For iron (Fe), the first ionization energy is 762 kJ/mol. Scandium (Sc) has a first ionization energy of 633 kJ/mol. Rhodium (Rh)'s first ionization energy is 720 kJ/mol. The element yttrium (Y) has a first ionization energy of 600 kJ/mol.